Simulation summary

crystal & symmetry & case & method & remark & calculated optical gap [eV] & experiment \\
\hline
Eu$_2$ZnGe$_2$OS$_6$ & #113 & geometry: r2SCAN & r2SCAN with independent particles and HSE06's gap, where absorption reaches 1 per μm & - & 1.95 & band gap = 2.35 eV (powder, diffuse reflectance) \\
zirconium selenide ZrSe$_3$ & #11 & cell and ions relaxed in r2SCAN+rVV10 & r2SCAN+rVV10 with independent particles and G0W0's gap, where absorption reaches 1 per μm & by direct transitions alone, 0.52 eV above the indirect gap & 1.82 & optical gap = 1.25 eV (ZrSe3 type) \\